{"compound": "RbMn3FeO8", "space_group": "Cm", "method": "DFT-HSE06", "calculated least direct gap [eV]": 2.68}
{"compound": "MgPSeS₂", "space_group": "C2/m, monoclinic", "method": "r2SCAN+rVV10", "calculated least direct gap [eV]": 2.82}
{"compound": "YbFe(OH)2Cl2", "space_group": "Cm", "method": "DFT-HSE06", "calculated least direct gap [eV]": 1.24}
{"compound": "pyrochlore Ce₂Zr₂O₇", "method": "DFT-HSE06", "calculated least direct gap [eV]": 3.32}
{"compound": "FeGaO₃", "space_group": "R3̄, rhombohedral", "method": "DFT-HSE06", "calculated least direct gap [eV]": 3.48, "density [g/cm³]": 5.82, "energy above competing phases [meV/atom]": 44, "experimental value": "FeGaO3 (orthorhombic, Pna21): density 5.53 g/cm³ (single crystal, X-ray density, Ga(2-x)Fe(x)O3 with x near 1, X-ray diffraction); FeGaO3 (rhombohedral, R3c): band gap 2.26 eV (film, nanostructure, UV-vis absorption)"}
{"compound": "K₂NaIrBr₆", "space_group": "R3̄, rhombohedral", "method": "DFT-HSE06", "calculated least direct gap [eV]": 2.87, "calculated band gap with spin-orbit coupling [eV]": 2.73, "calculated least direct gap with spin-orbit coupling [eV]": 2.73}
{"compound": "C₁₄H₁₀Cl₄", "space_group": "P2₁, monoclinic", "method": "DFT-HSE06", "calculated least direct gap [eV]": 4.76, "calculated band gap with spin-orbit coupling [eV]": 4.73}
{"compound": "Ni3ZrO5", "space_group": "Cmcm", "method": "r2SCAN+U", "calculated least direct gap [eV]": 2.82}
{"compound": "K₄GeO₃(NH₂)₂", "space_group": "P2₁/c, monoclinic", "method": "DFT-HSE06", "calculated least direct gap [eV]": 4.03, "calculated band gap with spin-orbit coupling [eV]": 4.03}
{"compound": "ottemannite Sn2S3", "space_group": "Pnma", "method": "r2SCAN+rVV10", "calculated least direct gap [eV]": 0.92}
{"compound": "dolomite-type SrSn(BO₃)₂", "method": "DFT-HSE06", "calculated least direct gap [eV]": 6.29, "calculated band gap with spin-orbit coupling [eV]": 5.76}
{"compound": "CuScGaPN4", "space_group": "I-4", "method": "DFT-HSE06", "calculated least direct gap [eV]": 3.74, "calculated band gap with spin-orbit coupling [eV]": 2.76}
{"compound": "Li₃Nd₂YSe₆", "space_group": "C2/m, monoclinic", "method": "DFT-HSE06", "remark": "4f levels left out", "calculated least direct gap [eV]": 2.74}
{"compound": "C₁₆H₂₂CuN₄O₁₀", "space_group": "P1̄, triclinic", "method": "r2SCAN+rVV10", "calculated least direct gap [eV]": 2.28}
{"compound": "KV₃O₇", "space_group": "Pmmn, orthorhombic", "method": "DFT-HSE06", "calculated least direct gap [eV]": 1.60}
{"compound": "Ba₂LaNbO₆", "space_group": "C2/m, monoclinic", "method": "DFT-HSE06", "calculated least direct gap [eV]": 4.67, "calculated band gap with spin-orbit coupling [eV]": 4.57}